First-principles data

1. Ba3FeRhO6 (R-3c): r²SCAN+U shifted to the HSE06 gap refractive index at long wavelengths 2.19, electronic permittivity 4.78, refractive index at 589 nm 2.27, birefringence at long wavelengths 0.195, birefringence at 589 nm 0.267, Abbe number 16
2. Cs₈O₃Cl₂ (C2/m): r²SCAN+rVV10 shifted to the HSE06 gap refractive index at long wavelengths 1.75, electronic permittivity 3.06, refractive index at 589 nm 1.82, birefringence at long wavelengths 0.049, birefringence at 589 nm 0.068, onset of direct absorption at 1 per μm 2.74 eV
3. LiRaGaF₆ (P312): r²SCAN shifted to the HSE06 gap refractive index at long wavelengths 1.45, electronic permittivity 2.11, refractive index at 589 nm 1.46, birefringence at long wavelengths 0.009, birefringence at 589 nm 0.010, Abbe number 100
4. CsLiPaTe₃ (P2₁/m): r²SCAN+rVV10 shifted to the HSE06 gap refractive index at long wavelengths 2.27, electronic permittivity 5.15, refractive index at 589 nm 2.43, birefringence at long wavelengths 0.162, birefringence at 589 nm 0.234, onset of direct absorption at 1 per μm 2.30 eV
5. La₃Cr₄AmO₁₂ (Pm): r²SCAN+U shifted to the HSE06 gap refractive index at long wavelengths 2.13, electronic permittivity 4.52, refractive index at 589 nm 2.17, birefringence at long wavelengths 0.016, birefringence at 589 nm 0.021, Abbe number 34
6. CeThTiN4 (Cmcm): r²SCAN shifted to the HSE06 gap refractive index at long wavelengths 3.54, electronic permittivity 12.5, refractive index at 589 nm 3.80, birefringence at long wavelengths 0.034, birefringence at 589 nm 0.849, onset of direct absorption at 1 per μm 1.16 eV
7. Cs₃Rb₂NpF₉ (P3̄m1): r²SCAN shifted to the HSE06 gap refractive index at long wavelengths 1.43, electronic permittivity 2.06, refractive index at 589 nm 1.44, birefringence at long wavelengths 0.011, birefringence at 589 nm 0.011, Abbe number 83
8. Cs₂PbCdF₆ (Fm3̄m): r²SCAN shifted to the HSE06 gap + SOC refractive index at long wavelengths 1.64, electronic permittivity 2.70, refractive index at 589 nm 1.67, Abbe number 38, onset of direct absorption at 1 per μm 5.61 eV, calculated onset above band gap 0.68 eV
9. RbKH2Br4 (I422): r²SCAN+rVV10 shifted to the HSE06 gap refractive index at long wavelengths 1.73, electronic permittivity 2.99, refractive index at 589 nm 1.76, birefringence at long wavelengths 0.168, birefringence at 589 nm 0.184, Abbe number 33
10. RbH₂ICl₈ (P1̄): r²SCAN+rVV10 shifted to the HSE06 gap refractive index at long wavelengths 2.01, electronic permittivity 4.05, refractive index at 589 nm 2.18, birefringence at long wavelengths 0.053, birefringence at 589 nm 0.061, Abbe number 6.9
11. BaCaBiI (R3̄m): r²SCAN shifted to the HSE06 gap + SOC refractive index at long wavelengths 2.48, electronic permittivity 6.15, refractive index at 589 nm 3.06, birefringence at long wavelengths 0.053, birefringence at 589 nm 0.330, onset of direct absorption at 1 per μm 2.11 eV
12. C₉H₉ClCuN₅ (P1̄): r²SCAN+rVV10 shifted to the HSE06 gap refractive index at long wavelengths 1.81, electronic permittivity 3.29, refractive index at 589 nm 1.86, birefringence at long wavelengths 0.415, birefringence at 589 nm 0.467, Abbe number 24
13. C₃H₇O₂N (P1̄): r²SCAN+rVV10 shifted to the HSE06 gap refractive index at long wavelengths 1.53, electronic permittivity 2.33, refractive index at 589 nm 1.54, birefringence at long wavelengths 0.140, birefringence at 589 nm 0.147, Abbe number 65
14. FrSrAs (P4/nmm): r²SCAN+rVV10 shifted to the HSE06 gap refractive index at long wavelengths 2.49, electronic permittivity 6.20, refractive index at 589 nm 3.09, birefringence at long wavelengths 0.058, birefringence at 589 nm 0.135, onset of direct absorption at 1 per μm 1.99 eV
15. Nb₂Ir₂SnGe (Pm): r²SCAN shifted to the HSE06 gap refractive index at long wavelengths 4.18, electronic permittivity 17.4, refractive index at 589 nm 5.53, birefringence at long wavelengths 0.008, birefringence at 589 nm 0.036, onset of direct absorption at 1 per μm 1.81 eV
16. Tb₂ZrS₅ (Pnma): r²SCAN shifted to the HSE06 gap refractive index at long wavelengths 2.81, electronic permittivity 7.90, refractive index at 589 nm 3.06, birefringence at long wavelengths 0.072, birefringence at 589 nm 0.112, onset of direct absorption at 1 per μm 2.49 eV
17. CSO3ClF3 (P21/c): r²SCAN+rVV10 shifted to the HSE06 gap refractive index at long wavelengths 1.55, electronic permittivity 2.40, refractive index at 589 nm 1.56, birefringence at long wavelengths 0.098, birefringence at 589 nm 0.107, Abbe number 63
18. Na₃WF₈ (C2/c): r²SCAN+U shifted to the HSE06 gap refractive index at long wavelengths 1.52, electronic permittivity 2.32, refractive index at 589 nm 1.54, birefringence at long wavelengths 0.025, birefringence at 589 nm 0.027, Abbe number 55
19. MgGa2S4 (C2/c): r²SCAN shifted to the HSE06 gap refractive index at long wavelengths 2.28, electronic permittivity 5.21, refractive index at 589 nm 2.38, birefringence at long wavelengths 0.056, birefringence at 589 nm 0.065, Abbe number 18
20. InGa₂AlSe₆ (C2/c): r²SCAN+rVV10 shifted to the HSE06 gap refractive index at long wavelengths 2.88, electronic permittivity 8.29, refractive index at 589 nm 3.25, birefringence at long wavelengths 0.173, birefringence at 589 nm 0.275, onset of direct absorption at 1 per μm 1.29 eV
21. SrMgI₄ (P2/m): r²SCAN+rVV10 shifted to the HSE06 gap refractive index at long wavelengths 1.97, electronic permittivity 3.89, refractive index at 589 nm 2.03, birefringence at long wavelengths 0.037, birefringence at 589 nm 0.043, Abbe number 23
22. CsBiCr₂O₈ (C2/m): r²SCAN shifted to the HSE06 gap refractive index at long wavelengths 2.04, electronic permittivity 4.15, refractive index at 589 nm 2.16, birefringence at long wavelengths 0.087, birefringence at 589 nm 0.131, Abbe number 10
23. C2O2N2Br2 (P212121): r²SCAN+rVV10 shifted to the HSE06 gap refractive index at long wavelengths 1.81, electronic permittivity 3.26, refractive index at 589 nm 1.86, birefringence at long wavelengths 0.347, birefringence at 589 nm 0.396, Abbe number 21
24. MoO(OH) (P21/m): r²SCAN+U+rVV10 shifted to the HSE06 gap refractive index at long wavelengths 2.10, electronic permittivity 4.40, refractive index at 589 nm 2.17, birefringence at long wavelengths 0.086, birefringence at 589 nm 0.110, Abbe number 21
25. Ag₃PaF₈ (I4/mmm): r²SCAN shifted to the HSE06 gap refractive index at long wavelengths 1.68, electronic permittivity 2.81, refractive index at 589 nm 1.71, birefringence at long wavelengths 0.000, birefringence at 589 nm 0.001, Abbe number 30
26. PbSeO₃ (P2₁/c): r²SCAN shifted to the HSE06 gap refractive index at long wavelengths 2.08, electronic permittivity 4.32, refractive index at 589 nm 2.13, birefringence at long wavelengths 0.064, birefringence at 589 nm 0.065, Abbe number 27 [measured: PbSeO3 (P21/m): refractive index 2.12 (mineral optics)]
27. Rb₃Hg₂Cl₂F₅ (I4/mmm): r²SCAN shifted to the HSE06 gap refractive index at long wavelengths 1.65, electronic permittivity 2.74, refractive index at 589 nm 1.68, birefringence at long wavelengths 0.072, birefringence at 589 nm 0.079, Abbe number 31
28. CeBiBr₆ (C2/m): r²SCAN+rVV10 shifted to the HSE06 gap refractive index at long wavelengths 1.90, electronic permittivity 3.60, refractive index at 589 nm 1.94, birefringence at long wavelengths 0.061, birefringence at 589 nm 0.068, Abbe number 34
29. TlAg2CrF8 (P2/m): r²SCAN+U shifted to the HSE06 gap refractive index at long wavelengths 1.75, electronic permittivity 3.06, refractive index at 589 nm 1.88, birefringence at long wavelengths 0.212, birefringence at 589 nm 0.342, onset of direct absorption at 1 per μm 2.36 eV
30. NaPb₂VF₈ (P1̄): r²SCAN+U shifted to the HSE06 gap refractive index at long wavelengths 1.65, electronic permittivity 2.71, refractive index at 589 nm 1.67, birefringence at long wavelengths 0.035, birefringence at 589 nm 0.037, Abbe number 49
31. orthorhombic PbBr₂: r²SCAN shifted to the HSE06 gap + SOC refractive index at long wavelengths 2.42, electronic permittivity 5.85, refractive index at 589 nm 2.59, birefringence at long wavelengths 0.055, birefringence at 589 nm 0.067, Abbe number 10 [measured: refractive index 2.53 (white light)]
32. SiH₂Cl₂ (Fdd2): r²SCAN+rVV10 shifted to the HSE06 gap refractive index at long wavelengths 1.62, electronic permittivity 2.61, refractive index at 589 nm 1.63, birefringence at long wavelengths 0.119, birefringence at 589 nm 0.126, Abbe number 49